TaMo5Rh2 in P-4m2 / r2SCAN meta-GGA / calculated band gap: 0.00 eV
Ga₂AlN₃ in P3m1, (0001) biaxial strain, ε = +2% / PBE0 / calculated band gap: 4.32 eV [observed: Ga2AlN3 (alloy, P63mc): band gap = 4.09 eV (film, photoluminescence peak)]
Cd₂Ga₂O₅ in R3m / r²SCAN+D3(BJ) / calculated band gap: 0.45 eV
Cs₂ZnSnTe₄ in I4̄2m / DD-r²SCANH / calculated band gap: 2.13 eV
HfFe₄Zr in F4̄3m, +1% [001] uniaxial strain / GGA-PBEsol / calculated band gap: 0.00 eV
CI₂Se₄ in Pna2₁ / HSE06+D3 / calculated band gap: 2.34 eV
PbCd(SeO4)2 in R-3 / HSE06 hybrid DFT / calculated band gap: 5.07 eV
HgZn₃S₄ in P4̄3m, P4̄3m site ordering / HSE06 hybrid DFT / calculated band gap: 2.38 eV
MgHgO₂ in R3̄m, -1.2% [0001] uniaxial strain / DD-RSH-CAM / calculated band gap: 4.16 eV
Mg₂Zn₅S₅Te₂ in R3m / HSE06 hybrid DFT / calculated band gap: 1.22 eV
LaGa₆ in P4/nbm, (101)-oriented surface, t_film = 4.7 Å / HSE06 hybrid DFT / calculated band gap: 0.00 eV
Cs₃Pm(PO₄)₂ in P3̄m1 / HSE06 hybrid DFT (remark: 4f levels left out) / calculated band gap: 6.40 eV
BaTe in P63/mmc / HSE06 hybrid DFT / calculated band gap: 2.45 eV
Sr5(AsO4)3F in P63/m / HSE06 hybrid DFT / calculated band gap: 6.10 eV
PbCl₂F in I4/mmm / B1WC / calculated band gap: 1.72 eV
Ta₄V₃Rh in P4/mmm / r2SCAN meta-GGA / calculated band gap: 0.00 eV
sodium hexachlorohafnate (Na₂HfCl₆) in R3̄ / HSE06 hybrid DFT / calculated band gap: 5.51 eV
CrRhPdPt in P4mm / r2SCAN meta-GGA / calculated band gap: 0.00 eV
MnGeO in Imm2 / HSE06 hybrid DFT / calculated band gap: 0.00 eV
NaHfPO5 in C2/c / revTPSS / calculated band gap: 4.81 eV
LiWBr₆ in C2/m / HSE06 hybrid DFT / calculated band gap: 1.34 eV
Sr₃SeTe₂ in C2/m / vdW-DF-cx / calculated band gap: 1.96 eV
TlHSe in I4mm, on the lattice of CsHSe / DFT-LDA / calculated band gap: 1.51 eV
EuPtSi in P2₁3 / HSE06 hybrid DFT / calculated band gap: 0.00 eV